Computed values

When tetragonal C3TaZr2 (I4/mmm, no. 139) is calculated with PET-OMAD-S (machine-learned potential), the volume is 12.0 A^3/atom.
Experiment gives SiO2 (P42/mnm) a volume of 7.76 Å³/atom (diffraction). We ran r²SCAN on stishovite (SiO2) (P42/mnm) and found that its volume is 7.8 A^3/atom.